According to HSE06 hybrid DFT, RbNaCdTe₂ (I-4m2, #119) has a theoretical electronic band gap of 1.86 eV.

At the r2SCAN meta-GGA level, Mg₈Ga₃ (P-1, #2) shows an electronic density of states at the Fermi level N(E_F) of 0.29 per eV per atom.

According to r2SCAN+rVV10, BaPdSe₂ (Cmcm, #63) (for T = 300 K) has a lattice thermal conductivity κ_L of 1.5 W/(m·K), an isotopically pure κ_ph of 1.5 W/(m·K), a lattice thermal conductivity of a polycrystal with 100 nm grains of 1.2 W/(m·K), a thermal diffusivity of the lattice of 1.0 mm²/s, a volumetric specific heat at constant volume of 1.42 MJ/(m³ K) and a heat-capacity-weighted phonon–phonon linewidth in per cent of frequency of 2.6.

According to r2SCAN meta-GGA, GdNi₄P₂ (P4₂/mnm, #136) has an electronic density of states at the Fermi level N(E_F) of 0.73 per eV per atom.

At the r2SCAN meta-GGA level, K₃InF₇ (Cm, #8) shows an energy above the convex hull of 38 meV atom⁻¹, a crystal binding energy relative to isolated atoms of 3.70 eV per atom and a calculated density of 3.23 g cm⁻³.

According to r2SCAN meta-GGA, YSc₂Ni (Pnma, #62) (remark: metallic, and in good metals electrons carry most of the heat) has a Pugh's ductility index (B/G) of 2.45, a longitudinal elastic wave velocity (v_l) of 4.73 km/s, a shear wave velocity of 2.43 km/s, a Debye-averaged speed of sound of 2.72 km/s, a Debye temperature (Θ_D) of 287 K and a κ_min of 0.67 W/(m·K).

At the r2SCAN meta-GGA level, Ba₄Ga₂O₇ (P2₁/c, #14) shows an energy above the convex hull of 0.0 meV atom⁻¹, a crystal binding energy relative to isolated atoms of 5.25 eV per atom and a calculated density of 5.85 g cm⁻³.

At the r2SCAN+U level, Na₂VCl₆ (P2₁/c, #14) shows a 3d-projected electron count per V site in the occupied bands of 3.3, an occupied V 3d band center relative to the valence band maximum of -2.57 eV, a 3p-projected electron count per Cl site in the occupied bands of 5.5 and an occupied Cl 3p band center relative to the valence band maximum of -1.83 eV.

At the r2SCAN + SOC level, C₈H₈Cu₂Mo₄N₄O₁₃ (P-1, #2) shows a VB spin splitting of 0.00 meV, a linear spin-splitting coefficient for holes of 0.00 eV Å, a conduction-band spin splitting Δ_c of 0.00 meV and a spin-splitting parameter α of the conduction band of 0.00 eV Å.

At the r2SCAN meta-GGA level, Nb6RuIn (Pm-3) shows a mean atoms-in-molecules (AIM) charge on Nb of 0.42 e, a mean atoms-in-molecules (AIM) charge on Ru of -1.66 e and a mean atoms-in-molecules (AIM) charge on In of -0.89 e.

According to r2SCAN+rVV10, YSc2Sb (Cmcm) has an elastic constant C11 of 110 GPa, an elastic constant C12 of 41.8 GPa, an elastic constant C13 of 56.4 GPa, an elastic constant C22 of 149 GPa, an elastic constant C23 of 42.2 GPa and an elastic constant C33 of 102 GPa.

At the r2SCAN meta-GGA level, a (112)-oriented ordered Ta₁.₅Nb₀.₅Ni surface (Cmmm, #65) (spin polarization neglected) shows a specific surface energy of 2.81 J/m^2.

According to r2SCAN meta-GGA, Sc₂ZrPt₉ (P4/mmm, #123) has a plasma frequency of 4.05 eV, a root-mean-square Fermi velocity of 4.32 ×10⁵ m/s, a resistivity–mean free path product (ρλ) of 15.1 ×10⁻¹⁶ Ω m², a smallest intraband plasma frequency of 3.97 eV, a largest principal plasma frequency of 4.09 eV and a ρ_0λ along the best axis of 14.7 ×10⁻¹⁶ Ω m².

At the r2SCAN meta-GGA level, orthorhombic BaSi2 (Pnma) shows a rate of change of the band gap with pressure of -64.0 meV/GPa, a theoretical derivative of the band gap with respect to ln V of 2.15 eV, a theoretical direct-gap volume deformation potential a_V of 1.86 eV and a bulk modulus of 33.7 GPa. Experimentally, it has a bulk modulus of 27.9 GPa.

At the DFT (PBEsol) level, La₄RuNi₃ (Pmm2, #25) shows a softest optical mode frequency at q = 0 (negative if unstable) of 34.11 1/cm.

According to HSE06 hybrid DFT, V₂MoCr (F-43m, #216) has a theoretical electronic band gap of 0.00 eV.